crystal & symmetry & system & experiment & method & remark & result \\
\hline
bixbyite In$_2$O$_3$ & - & Ge$_\text{In}$–N$_\text{O}$ pair & - & hybrid DFT (HSE06) & the host may rearrange around Ge_In–N_O(+5); Ge_In–N_O(+5) may not be converged; shallow levels aren't counted & most positive stable net charge 5 e \\
melt-quenched amorphous Si$_{0.89}$B$_{0.06}$Al$_{0.05}$O$_{0.87}$N$_{0.71}$ & - & - & - & r2SCAN+rVV10 & a learned potential made the glass & Cahill-Pohl lower limit to the thermal conductivity at 300 K 1.4 W/(m·K); high-temperature amorphous limit of thermal conductivity (Cahill–Pohl) 1.8 W/(m·K); longitudinal wave velocity 7.99 km s⁻¹; shear wave speed 4.61 km s⁻¹ \\
TiRuRhGe & F-43m & - & - & HSE12 & - & lowest Γ-point phonon frequency excluding acoustic modes (imaginary reported as negative) 60.47 cm^-1 \\
AgMn3O8 & C2/m & - & - & r2SCAN+U & may be too low, without LO-TO splitting & maximum phonon frequency 864 cm^-1 \\
Cm(OH)2Cl & P21/m & - & - & DFT (r2SCAN) & - & ΔH$_f$ -2.20 eV per atom \\
4H-CSi & P6$_3$mc & Ti$_\text{i}$ center & - & DD-RSH-CAM & - & spectral width of the emission at T = 300 K (h⁺ capture, initial q = +1) 0.42 eV \\
orthorhombic N$_2$SiZn & - & - & - & derived from HSE06, and from the study of doping limits (r2SCAN, against HSE06's band edges) & - & separation of the n-type and p-type Fermi-level pinning energies 2.65 eV \\
Al$_4$P$_4$SZn & R3m & - & - & hybrid DFT (HSE06) & - & calculated minimum direct band gap 3.174 eV; harmonic average of the effective mass of holes over crystal directions 0.446 m_e \\
FrGdO$_2$ & P6$_3$/mmc & - & - & DFT (r2SCAN) & - & modulus of rigidity 39.2 GPa; modulus of elasticity in tension 101 GPa; Poisson's ratio σ 0.29; mass density 8.62 g cm⁻³; K 80.0 GPa; A$_U$ 1.9 \\
C$_6$H$_{15}$ClN$_2$O & P2$_1$ & - & - & r2SCAN+rVV10 & - & energy separation ΔE to the next valence band 0.04 eV \\
Co$_3$Cs$_4$F$_{10}$ & P$\bar{1}$ & - & - & r2SCAN+U & - & Curie temperature T$_C$ 17 K; magnetic transition temperature from mean-field theory (MFT) 67 K; Curie–Weiss temperature -23 K \\
Li2CuCl3 & Imm2 & - & - & r2SCAN shifted to the HSE06 gap & - & zero-frequency electronic refractive index 1.69; clamped-ion dielectric permittivity ε(∞) 2.86; refractive index at 589 nm 1.71; double refraction at long wavelengths 0.014; birefringence value (Δn) at λ = 589 nm 0.017; Abbe no. 41 \\
MgPb$_2$Se$_3$ (10$\bar{1}$0) surface & P$\bar{3}$m1 & 10.8 Å slab & - & SG4 & - & calculated minimum direct band gap 0.821 eV \\
Ba3Mn2RuO9 & C2/m & - & - & r2SCAN+U & - & ΔH$_f$ -2.39 eV per atom \\
Al$_4$S$_7$Sr & Pmn2$_1$ & at a temperature of 600 K & - & DFT (r2SCAN) & - & wavenumber below which modes carry 50% of the heat in a polycrystal with 100 nm grains 109 cm^-1; wavenumber below which modes carry 90% of the heat in a polycrystal with 100 nm grains 438 cm^-1 \\
film of HfO$_2$(101) [P4$_2$/nmc] on CuAlS$_2$(101) [I$\bar{4}$2d], coincidence cell 3 & - & - & - & r2SCAN+rVV10 with HSE06 band edges & - & VBM of the film relative to the substrate -3.14 eV; CBM of the film relative to the substrate 0.0304 eV \\
SrAg2TiS4 & I222 & - & - & DFT (r2SCAN) & - & electron effective mass 1.20 m_e \\
Al$_5$Fe$_4$Pt & P4/mmm & - & - & DFT (r2SCAN) & - & bulk modulus B$_0$ 121 GPa \\
M'-LuTaO4 & P2/c & +1% biaxial strain in the (100) plane & - & HSE06+BSE & doubtful & lowest direct exciton binding energy 1.077 eV; photon energy of the first optically allowed exciton resonance 5.193 eV; index of refraction at 589 nm (excitons included) 2.196 \\
RuZn$_2$Zr & P4/mmm & - & - & OFR2 & - & density of states within about 0.2 eV of the Fermi energy 0.594 states/eV per atom; mean Fermi velocity ⟨v$_F$⟩ 4.746 10⁵ m/s \\
C22H18Cu4I4N4S2 & P-1 & - & - & r2SCAN+rVV10 & - & effective hole mass for density of states calculations 5.8 m_e; hole effective density of states (Nv) at 300 K 3.5e+20 per cm³; energy separation ΔE to the next valence band 0.18 eV \\
melt-quenched amorphous Si$_{0.62}$Sr$_{0.38}$O$_{0.86}$N$_{0.51}$ & - & - & - & r2SCAN+rVV10 & a learned potential made the glass & ρ 3.578 g cm⁻³; modulus of elasticity in tension 92.799 GPa; avg. CN of cations 5.092; bond length averaged over all bonds 2.176 Å; energy of formation -2.432 eV per atom \\
A15 IrV$_3$ & - & +4.5% shear deformation between [110] and [001] & - & optB88-vdW & doubtful & density of states within about 0.2 eV of the Fermi energy 0.767 states/eV per atom \\
B$_7$Cl$_7$Pr$_8$ & P$\bar{1}$ & - & - & DFT (r2SCAN) & - & plasma frequency 0.97 eV; root-mean-square Fermi velocity 1.80 ×10⁵ m/s; bulk resistivity × electron mean free path 103 ×10⁻¹⁶ Ω m²; plasma frequency along the direction where it is lowest 0.44 eV; maximum plasma frequency 1.30 eV; electrical resistivity times electron mean free path (ρ·λ) for transport along the best axis 62.3 ×10⁻¹⁶ Ω m² \\
Sc4CoPd3 & Im-3m & - & - & r2SCAN, with independent particles & - & 193 nm k value of the film 2.32; film refractive index at 193 nm 1.37; layer thickness d (OD = 3, λ = 193 nm) 47 nm \\
As$_2$CaO$_6$ & P$\bar{3}$1m & - & - & hybrid DFT (HSE06) & - & ΔH$_f$ -1.83 eV per atom \\
F$_2$OSe$_2$Sr$_2$Zn$_2$ & I4/mmm & - & - & DFT-PBEsol & - & bulk modulus B$_0$ 72 GPa \\
KMgH9C2O10 & P-1 & electrons & - & HSE06 with spin–orbit coupling & - & largest ratio of power factor to scattering time at 300 K 3.2 ×10¹⁰ W/(m K² s); largest ratio of power factor to scattering time at 600 K 8.9 ×10¹⁰ W/(m K² s); largest ratio of power factor to scattering time at 900 K 16 ×10¹⁰ W/(m K² s) \\
Cl$_3$GeLi & R3m & - & - & r2SCAN+rVV10 & - & distance between the nearest germanium and chlorine atoms 2.36 Å; distance between the nearest lithium and chlorine atoms 2.45 Å \\
GeO$_2$ & Pa$\bar{3}$ & - & GeO2 (P42/mnm): volume = 9.23 Å³/atom (diffraction) & DFT (LDA) & - & volume per atom 8.5 Å³ per atom \\
Cd$_4$MgTe$_5$ (132) surface & I$\bar{4}$ & - & - & DFT (r2SCAN) & - & E$_{surf}$ 0.29 J m-2 \\
Mn2NiPtSb2 & R3m & - & - & DFT (r2SCAN) & - & electronic DOS at the Fermi energy 0.31 per eV per atom \\